[r2SCAN] ZnGeAsP [I2_12_12_1] (remark: signs depend on the cell's orientation): r63 = -3.18 pm/V, r41 = -3.16 pm/V, r52 = -3.08 pm/V
[TASK] Rb2ZrCl4Br2 [I4/m]: calculated min. direct gap = 4.387 eV [measured: Rb2ZrCl4Br2 (alloy, Fm-3m): optical gap 3.78 eV (optical band gap)]
[r2SCAN] NiPd3Cu12 [P4/mmm]: mean imaginary part of the interband dielectric function from 800 to 2500 nm = 22
[r2SCAN+rVV10] TeS [P1]: compression modulus = 21 GPa
[r2SCAN] ErCuZn2O4 [P-3m1], (11-20) surface: surface energy = 1.09 J/m²
[r2SCAN + spin-orbit coupling] V2WO8 [Cm], free carriers (electrons): S (900 K, doping 1e+18 cm⁻³) = -731 μV K⁻¹, S (900 K, doping 1e+19 cm⁻³) = -534 μV K⁻¹, S (900 K, doping 1e+20 cm⁻³) = -336 μV K⁻¹, S (900 K, doping 1e+21 cm⁻³) = -139 μV K⁻¹
[r2SCAN+rVV10] LuAuS2 [P6_3/mmc]: m* of holes parallel to the (001) plane = 0.65 m0, hole effective mass along the c axis = 0.40 m0
[r2SCAN] Sr3Au4Zn2In2 [P-3m1]: ωp = 4.63 eV, rms Fermi velocity ⟨v_F²⟩^(1/2) = 6.67 ×10⁵ m/s, product of resistivity and mean free path = 16.9 ×10⁻¹⁶ Ω m², minimum plasma frequency = 3.02 eV, largest principal plasma frequency = 5.25 eV, figure of merit ρλ along the optimal transport axis = 13.6 ×10⁻¹⁶ Ω m²
[r2SCAN+rVV10] C12H17BO4S [P-1]: minimum carbon–hydrogen bond distance d_min = 1.08 Å, minimum carbon–oxygen bond distance d_min = 1.35 Å, minimum boron–oxygen bond distance d_min = 1.37 Å, first-neighbor distance r(C–C) = 1.37 Å, minimum carbon–sulfur bond distance d_min = 1.71 Å
[r2SCAN] RaCr5Se8 [C2/m]: density of states at the Fermi energy = 0.33 per eV per atom
[LDA] CoWAs2 [P63/mmc]: enthalpy of formation = -0.12 eV/atom
[EAM (force field)] Ta4Mo3 [I4/mmm], -1% [100] uniaxial strain: mean atomic volume = 16.9 Å3/atom